Calculated properties

When TiW (P21/m) is calculated with DFT (r2SCAN), the bandwidth of hyperbolic dispersion is 0.00 eV and the average imaginary part of the interband relative permittivity (800–2500 nm) is 49.

Experiment gives BeO (P63mc) a volume of 6.90 Å³/atom (diffraction). When zinc-blende BeO is calculated with PET-OMat-S (machine-learned potential), the V/N is 7.1 Å³ per atom.

When Y6NiSe5 (C2/m) is calculated with DFT (r2SCAN), the reflectance dip wavelength is 390 nm and the minimum reflectance of the dip is 23 %.

When Al2 C1 S1 (P-4m2) (evaluated at temperature T = 600 K) is calculated with DFT (r2SCAN), the 50% thermal conductivity accumulation frequency is 146 cm-1 and the 90% thermal conductivity accumulation frequency is 271 cm-1.

We ran optB86b-vdW on PtN2 (Pa-3) (+1.5% uniaxial strain along [001]) and found that its V/N is 9.5 Å³ per atom.

We ran DFT (r2SCAN) on Nb2 Te4 V1 (C2/m) and found that its orbital-resolved DOS at E_F for Nb 4d (eV⁻¹ per Nb atom) is 0.74, its orbital-resolved DOS at E_F for V 3d (eV⁻¹ per V atom) is 0.83, its orbital-resolved DOS at E_F for Te 5s (eV⁻¹ per Te atom) is 0.010 and its orbital-resolved DOS at E_F for Te 5p (eV⁻¹ per Te atom) is 0.15.

When the (101) face of Er1 Zn12 (I4/mmm) (outermost layer Zn, subsurface 4 Zn and, on the other side, outermost layer Zn, subsurface ErZn4) is calculated with DFT (r2SCAN), the average surface energy is 1.08 J/m2 and the isotropic part of the mean tensile surface stress is 0.7 N/m.

When Na1 Ni3 O6 (C2/m) is calculated with r²SCAN+U, the n-type DOS effective mass is 3.1 m₀, the effective density of states in the conduction band at 300 K is 1.3e+20 cm⁻³, the energy of the next same-spin conduction band above the lowest conduction band is 0.16 eV, the absolute energy difference between the majority- and minority-spin conduction band edges is 0.28 eV, the valence-band hole effective mass is 17 m₀ and the m_dh* is 17 m₀.

When C20H20CoN6O10 (P-1) is calculated with r²SCAN+rVV10, the E_hull is 295 meV atom⁻¹, the cohesive energy is 4.93 eV atom⁻¹ and the ρ is 1.78 g/cc.

When Y2PtAuGa4 (Amm2) is calculated with DFT (r2SCAN), the Fermi-level DOS including spin-orbit effects is 0.23 per eV per atom.

We ran r²SCAN+rVV10 on CaHgCl2 (R-3m) and found that its 5d orbital population per Hg atom (occupied states) is 10, its occupied Hg 5d band center relative to the valence band maximum is -4.28 eV, its 3p orbital population per Cl atom (occupied states) is 5.7 and its occupied Cl 3p band center relative to the valence band maximum is -3.58 eV.

When interstitial cadmium in Be1 Cd4 Se5 (I-4) (under the most favorable growth conditions for the defect) is calculated with r²SCAN+rVV10 with HSE06 band edges, the formation energy for E_F in the middle of the band gap is 1.32 eV.

We ran DFT (r2SCAN) on Ir2 Sn1 (Pnma) and found that its E_form is 0.03 eV atom⁻¹.

We ran r²SCAN+rVV10 on Br2 I4 Rb2 Tc1 (C2/m) and found that its 4p orbital population per Rb atom (occupied states) is 6.0, its occupied Rb 4p band center relative to the valence band maximum is -10.08 eV, its 4d orbital population per Tc atom (occupied states) is 5.5, its occupied Tc 4d band center relative to the valence band maximum is -2.93 eV, its 5p orbital population per I atom (occupied states) is 5.4 and its occupied I 5p band center relative to the valence band maximum is -1.60 eV.

When p-type conduction in Ca3 O12 Sr1 Ti4 (Pm) is calculated with r²SCAN + SOC, the Seebeck coefficient at 600 K and a carrier concentration of 1e+18 cm⁻³ is 834 μV K⁻¹, the Seebeck coefficient at 600 K and a carrier concentration of 1e+19 cm⁻³ is 636 μV K⁻¹, the Seebeck coefficient at 600 K and a carrier concentration of 1e+20 cm⁻³ is 438 μV K⁻¹ and the Seebeck coefficient at 600 K and a carrier concentration of 1e+21 cm⁻³ is 246 μV K⁻¹.

We ran r²SCAN+rVV10 on Ag5 Br6 (C2/m) and found that its unscreened Drude plasma energy is 1.83 eV, its lowest unscreened intraband plasma energy over electric-field directions is 0.56 eV, its position of the lowest plasmon resonance is 1.56 eV, its width of the transparent window on the high-energy side of the plasmon is 2.15 eV, its solar absorptance of an opaque sample is 70 % and its visible transmittance T_vis at a film thickness of 10 nm is 97 %.

We ran DFT (r2SCAN) on At1 Ba2 Na1 O6 (Fm-3m) and found that its V/N is 15.3 Å³ per atom.

When p-type conduction in In4 O9 Sc2 (P-3c1) is calculated with r²SCAN + SOC, the (S²σ/τ)_max at T = 300 K is 11 ×10¹⁰ W/(m K² s).

We ran r²SCAN + SOC on Cu1 Li1 O2 Sr1 (P2/c) and found that its VB spin splitting is 0.00 meV, its valence-band spin-splitting coefficient α is 0.00 eV Å, its conduction-band spin splitting is 0.00 meV and its coefficient α of the linear-in-k spin splitting in the conduction band is 0.00 eV Å.

We ran r²SCAN+U on Mg2 Nb1 O6 V1 (R3) and found that its closest Nb–O contact distance is 1.93 Å, its closest V–O contact distance is 1.97 Å and its closest Mg–O contact distance is 2.01 Å.

We ran r²SCAN+U on Fe1 O6 Se2 (P21/c) and found that its mean Bader atomic volume of iron is 6.9 Å3, its mean Bader atomic volume of selenium is 15.9 Å3 and its mean Bader atomic volume of oxygen is 15.5 Å3.

When Ca2 In3 Sc1 (Cmmm) is calculated with DFT (r2SCAN), the average net Bader charge per Ca atom is 1.30 e, the average net Bader charge per Sc atom is 1.38 e and the average net Bader charge per In atom is -1.32 e.

When Sc2Ni (P-62m) is calculated with DFT (r2SCAN), the orbital-resolved DOS at E_F for Sc 3d (eV⁻¹ per Sc atom) is 1.10 and the orbital-resolved DOS at E_F for Ni 3d (eV⁻¹ per Ni atom) is 0.38.

When C16H9N3O2S2 (P21) is calculated with r²SCAN+rVV10 shifted to the HSE06 gap, the refractive index in the long-wavelength limit is 2.05, the optical dielectric constant is 4.20, the RI at 589 nm is 2.40, the long-wavelength birefringence is 0.731, the birefringence Δn at 589 nm is 1.386 and the lowest photon energy with direct absorption coefficient α_dir ≥ 1 μm⁻¹ is 2.22 eV.

We ran DFT (r2SCAN) on In1 Rh1 Sc2 (P4/mmm) and found that its unscreened Drude plasma energy is 4.11 eV, its lowest unscreened intraband plasma energy over electric-field directions is 4.06 eV, its position of the lowest plasmon resonance is 12.38 eV, its solar absorptance of an opaque sample is 46 %, its visible transmittance T_vis at a film thickness of 10 nm is 29 % and its bandwidth of hyperbolic dispersion is 0.00 eV.

We ran hybrid DFT (HSE06) on the (110) face of O4 Ti1 W1 (I41md) (7.1 Å thick layer) (remark: doubtful) and found that its computed direct gap E_g,dir is 0.602 eV.

When In1 Mg1 S4 Y1 (Imma) is calculated with r²SCAN + SOC (remark: The undoped crystal's own electrons and holes change the coefficient by 10 μV/K or more up to 10¹⁸ per cm³ at 900 K, and the second set's often at heavier doping and lower temperature too. Those values hang on the gap, and on giving electrons and holes the same relaxation time. r2SCAN usually makes a gap too narrow. HSE06 gives these bands a gap of 1.69 eV), the thermopower of the undoped material at 600 K assuming DOS-proportional scattering is -986 μV K⁻¹ and the thermopower of the undoped material at 900 K assuming DOS-proportional scattering is -653 μV K⁻¹.

We ran r²SCAN+rVV10 on the (10-10) face of In1 Ni2 Y1 (P63/mmc) (7.5 Å thick layer) and found that its work function is 3.63 eV.

When Te1 Y2 (C2/m) is calculated with r²SCAN+rVV10, the closest Y–Te contact distance is 3.11 Å and the nearest-neighbour Y–Y distance is 3.14 Å.

When S1 Se2 Sr6 Te3 (C2/m) is calculated with r²SCAN+rVV10, the effective electron mass m*_e (∥ [10−1]) is 0.39 m₀ and the electron effective mass perpendicular to that direction is 0.38 m₀.

When MoPt12Ga3 (P4/mmm) is calculated with DFT (r2SCAN), the Fermi-level DOS including spin-orbit effects is 0.49 per eV per atom.

We ran r²SCAN+U on O14 Pu3 Rb2 Te2 (P-1) and found that its E_hull is 69 meV atom⁻¹ and its ρ is 6.11 g/cc.